Simulation summary

wurtzite BAs (space group P63mc) / GGA-PBEsol / bulk modulus K: 141 GPa [measured: BAs (zinc blende, F-43m): bulk modulus = 148 GPa]